Computed values

Calculations on Ni3Sc in contact with amorphous ZrO2 with r²SCAN with HSE06 band edges (remark: a learned potential made the glass; doubtful) yield a hole injection barrier of 3.955 eV. With r²SCAN, we obtain for La4AsSe2S (space group Fmmm) a volume per atom of 28.0 Å³/atom. Calculations on La2Pd5Zn5 (space group Pmmm) with r²SCAN yield a real part of the dielectric function at 633 nm of -6.0 and an Im(ε) at 633 nm of 10. Calculations on C7H4BrNO (space group P21) with rVV10 yield a volume per atom of 11.3 Å³/atom. When C7H4BrNO (P21) is measured, the volume is 11.71 Å³/atom (100 K, diffraction). Calculations on Ti8Cr (space group I4/mmm) with PBEsol+DMFT yield a largest screened d-shell local moment in the paramagnetic phase of 0.352 Bohr magnetons, a highest instantaneous on-site magnetic moment of the d electrons of 2.001 Bohr magnetons and a quasiparticle mass enhancement of 1.288. Calculations on LiHfSnS4 (space group Imma) with r²SCAN yield a worst-axis ρ_0λ of 52.7 ×10⁻¹⁶ Ω m². Calculations on Pd5Cu6Au (space group Immm) with r²SCAN yield a density of states at the Fermi level of 0.26 per eV per atom. With r²SCAN+rVV10, we obtain for rutile-type IrO2(100) on top of trirutile ZnSb2O6(100) a shortest interatomic distance across the interface of 1.99 Å and an interface dipole of -0.33 eV. Calculations on CaCuSb (space group P63/mmc) with HSE06 with spin–orbit coupling yield an equilibrium electron-hole pair density of the undoped crystal at 300 K of 1.1e+18 cm^-3, an equilibrium electron-hole pair density of the undoped crystal at 600 K of 9.1e+18 cm^-3 and an equilibrium electron-hole pair density of the undoped crystal at 900 K of 2.5e+19 cm^-3. With r²SCANh, we obtain for CuRh2O4 (space group I41/amd) a net spin moment of 0.00 μB per atom. With r²SCAN, we obtain for GaAl (space group C2/m) a real part of the dielectric function at 633 nm of -64 and an Im(ε) at 633 nm of 17. Calculations on a (110)-oriented Y3Pt2Ga4 surface (space group C2/m) (7.9-Å-thick slab) with r²SCAN yield an average nearest-neighbor distance ⟨d_NN⟩ of 2.666 Å, an extent of the slab's atomic coordinates along the surface normal of 6.050 Å and a minimum distance between any two atoms of 2.531 Å. Calculations on YAgSeS (space group P21) with r²SCAN yield a strongest IR peak position of 210 cm^-1, an absolute infrared intensity of the most intense band of 265 km/mol, a sum of infrared (IR) band intensities of 1614 km/mol and a highest polar LO phonon frequency of 312 cm^-1. Calculations on Hf2Co2Pd (space group P4/mbm) with r²SCAN yield a Hf 5d PDOS at E_F (states/eV/Hf atom) of 0.64, a Co 3d PDOS at E_F (states/eV/Co atom) of 0.39 and a Pd 4d PDOS at E_F (states/eV/Pd atom) of 0.14. Calculations on CaYAgTe3 (space group P21/m) with r²SCAN with spin–orbit coupling yield a bandgap (r2SCAN, SOC included) of 0.68 eV. Calculations on PdAl2 (space group Fm-3m) (+3.6% biaxial strain in the (001) plane) with MEAM (force field) yield an elastic strain energy of 13.96 meV per atom and a mean in-plane stress σ_∥ (positive = tensile) of 3.954 GPa. With PBEsol+DMFT, we obtain for FeCo3B4 (space group Pmm2) a largest screened d-shell local moment in the paramagnetic phase of 0.484 Bohr magnetons, a highest instantaneous on-site magnetic moment of the d electrons of 1.749 Bohr magnetons and a quasiparticle mass enhancement of 1.629. With r²SCAN with spin–orbit coupling, we obtain for hole-type charge carriers in Sn2SeS (space group Pmn21) (remark: The undoped crystal's own electrons and holes change the coefficient by 10 μV/K or more up to 10¹⁸ per cm³ at 900 K, and the second set's often at heavier doping and lower temperature too. Those values hang on the gap, and on giving electrons and holes the same relaxation time. r2SCAN usually makes a gap too narrow. HSE06 gives these bands a gap of 1.01 eV) a S (600 K, doping 1e+18 cm⁻³) of 572 uV/K, a S (600 K, doping 1e+19 cm⁻³) of 374 uV/K, a S (600 K, doping 1e+20 cm⁻³) of 183 uV/K and a S (600 K, doping 1e+21 cm⁻³) of 56 uV/K. With r²SCAN, we obtain for a (011)-oriented La3BiO7 surface (space group Cmcm) a surface ionization potential of 5.72 eV. With r²SCAN, we obtain for HfTiAg2Ge4 (space group P4mm) an average Bader volume of Hf of 14.5 Å^3, an average Bader volume of Ti of 11.2 Å^3, an average Bader volume of Ag of 17.0 Å^3 and an average Bader volume of Ge of 19.4 Å^3. Calculations on FeH2Cl2 (space group Cccm) with r²SCAN+U+rVV10 yield an average Fe Bader charge of 1.33 e, an average H Bader charge of 0.00 e and an average Cl Bader charge of -0.66 e. With r²SCAN, we obtain for Pd5PtIn6 (space group Cmmm) a hyperbolic window width of 0.00 eV and an average interband ε₂ between 800 and 2500 nm of 5.6. With GGA-PBEsol, we obtain for KLiBeTe2 (space group P3m1) a volume per atom of 26.4 Å³/atom. Calculations on KRbLaAsSe4 (space group P2/m) with GGA-PBEsol yield a lowest optical phonon frequency at Γ (imaginary shown as negative) of -95.96 cm^-1, an average ε_∞ of 7.961 and an isotropically averaged refractive index n(λ → ∞) of 2.821. Calculations on NbO2 (space group P2/c) with r²SCAN with spin–orbit coupling (remark: The undoped crystal's own electrons and holes change the coefficient by 10 μV/K or more up to 10²¹ per cm³ at 300 K, up to 10²¹ at 600 K and up to 10²¹ at 900 K, and the second set's often at heavier doping and lower temperature too. Those values, of which some even have their sign reversed, hang on the overlap, and on giving electrons and holes the same relaxation time. r2SCAN can close a real gap) yield a Seebeck coefficient α (undoped, direction of maximum σ, T = 300 K) of 25 uV/K, a Seebeck coefficient α (undoped, direction of maximum σ, T = 600 K) of 35 uV/K, a Seebeck coefficient α (undoped, direction of maximum σ, T = 900 K) of 35 uV/K, a thermopower S at 300 K (undoped, direction of second-highest electrical conductivity) of -3 uV/K, a thermopower S at 600 K (undoped, direction of second-highest electrical conductivity) of -27 uV/K and a thermopower S at 900 K (undoped, direction of second-highest electrical conductivity) of -39 uV/K. Calculations on Mg2LaAu4Zn (space group R-3m) with r²SCAN yield a formation energy per atom of -0.61 eV per atom. With r²SCAN, we obtain for MgCuZn11 (space group C2/m) a K_0 of 88 GPa. Calculations on Mg2Cd2Sn2Se5S (space group Cm) with PET-OMat-S (machine-learned potential) yield a formation energy per atom of -0.70 eV per atom. With r²SCAN+rVV10, we obtain for Cu2HfS3 (space group P21/m) an effective electron mass in the b direction of 0.34 m0, a m_e* at 7° from c of 1.1 m0 and an electron effective mass at 7° from the normal to the bc plane of 6.7 m0. Calculations on Na4CmO4 (space group C2/m) with r²SCAN yield a number of electrons in occupied 6d states per curium atom of 1.5, a mean energy of filled Cm 6d states referenced to the top of the valence band of -2.84 eV, a number of electrons in occupied 5f states per curium atom of 6.9, a mean energy of filled Cm 5f states referenced to the top of the valence band of -1.77 eV, a n(O 2p) per atom summed over filled states of 5.0 and an occupied O 2p band center relative to the valence band maximum of -2.17 eV. Calculations on UVP (space group Pnma) with r²SCAN yield an average U Bader charge of 0.78 e, an average V Bader charge of 0.80 e and an average P Bader charge of -1.58 e. With r²SCAN, we obtain for ZrIn3 (space group Pm-3m) an electric field gradient V_zz at Zr of 0.00 ×10²¹ V/m², an electric field gradient V_zz at In of 11.8 ×10²¹ V/m², an In quadrupolar asymmetry parameter η_Q of 0.00, an In quadrupolar coupling constant C_Q (absolute value) of 220 MHz and a highest zero-field quadrupole resonance frequency of the In nuclei of 36.7 MHz.